When Ga2Te5 in I4/m, no. 87 is calculated with r2SCAN, the a-axis lattice constant is 8.148 Å, the unit-cell parameter c is 6.919 Å, the density ρ is 5.620 g/cm³, the nearest-neighbor distance averaged over all atoms is 2.707 Å, the minimum distance from Te to its nearest neighbors is 2.651 Å and the maximum distance from Te to its first-shell neighbors is 3.041 Å. As measured, it has a = 7.913, c = 6.848 Å (X-ray diffraction) and a density of 5.85 g/cm³ (tetragonal).